Computed values

We ran PBEsol+SOC on cubic AgAu₄La (space group No. 216) and found that its calculated band gap Eg is 0.00 eV. Experimentally, unstrained InN (P63mc) has a band gap of 0.7 eV (photoluminescence). We ran DFT (PBEsol) on B1 InN (under biaxial strain of -1.6% in the (001) plane) (remark: doubtful: the gap is so narrow that the bands may be crossed or inverted) and found that its calculated band gap Eg is 0.06 eV.